Ru2Si in Pnma, orthorhombic, isolated As solute atom / r2SCAN (remark: it replaces Si; with a chemical potential of -1.32 eV for the replaced atom) / heat of solution from its element: -0.35 eV
Al2SiS in I-42d, tetragonal, at 300 K / r2SCAN / frequency below which heat is carried (50%): 82 cm-1 / frequency below which heat is carried (90%): 173 cm-1
P4/mmm SrNb4O6(001) on R3m InSe(0001) / r2SCAN+rVV10 with HSE06 band edges (remark: this method failed a lab check: a barrier's change between two metals on one substrate) / electron barrier: -0.25 eV / hole barrier: 1.38 eV
BiMo2O10 in P2_1/m, monoclinic / HSE06 / calculated band gap: 3.20 eV
Cu3K3As2 in R-3m, rhombohedral, electrons in the conduction band / HSE06 with spin–orbit coupling / Seebeck coefficient at 600 K (doping 1e+18 per cm³): -612 μV/K / Seebeck coefficient at 600 K (doping 1e+19 per cm³): -414 μV/K / Seebeck coefficient at 600 K (doping 1e+20 per cm³): -226 μV/K / Seebeck coefficient at 600 K (doping 1e+21 per cm³): -84 μV/K
SrCaP2 in P-62m, at 300 K / r2SCAN+rVV10 / lattice thermal conductivity: 5.7 W/(m K) / isotopically pure lattice thermal conductivity: 5.7 W/(m K) / lattice thermal conductivity in 100 nm grains: 3.6 W/(m K) / lattice thermal diffusivity: 3.8 mm²/s / isochoric heat capacity: 1.47 MJ/(m³ K) / heat capacity weighted anharmonic linewidth percent of frequency: 1.4
AlBe2PSe2 (10-10) surface in P6_3mc, hexagonal / r2SCAN / surface energy: 0.51 J/m2
InScF6 in R-3, rhombohedral, p-type conduction / HSE06 with spin–orbit coupling (remark: The holes are so heavy that they may hop rather than move in bands, which the calculation assumes) / Seebeck coefficient at 600 K (doping 1e+18 per cm³): 889 μV/K / Seebeck coefficient at 600 K (doping 1e+19 per cm³): 691 μV/K / Seebeck coefficient at 600 K (doping 1e+20 per cm³): 493 μV/K / Seebeck coefficient at 600 K (doping 1e+21 per cm³): 294 μV/K
cubic GaN / SevenNet-0+D3(BJ) (machine-learned potential) / volume: 11.5 Å³/atom [observed: GaN (P63mc): volume = 11.52 Å³/atom (diffraction)]
IrCo8Zr3 in R3m, rhombohedral / r2SCAN / elastic constant (C11): 266 GPa / elastic constant (C12): 158 GPa / elastic constant (C13): 121 GPa / elastic constant (C33): 307 GPa / elastic constant (C44): 55.7 GPa / elastic constant (C14): -2.8 GPa
Al11PtMg17 in Cm, monoclinic / r2SCAN (remark: metallic, and in good metals electrons carry most of the heat) / bulk over shear modulus: 2.16 / longitudinal sound speed: 5.92 km/s / transverse sound speed: 3.17 km/s / mean sound speed: 3.54 km/s / Debye temperature: 393 K / minimum lattice thermal conductivity: 0.95 W/(m K)
BaF2 (111)/BaAgSb (0001) / r2SCAN+rVV10 / work of separation: 0.30 J/m² / shortest distance across: 2.67 Å / interface dipole: 0.16 eV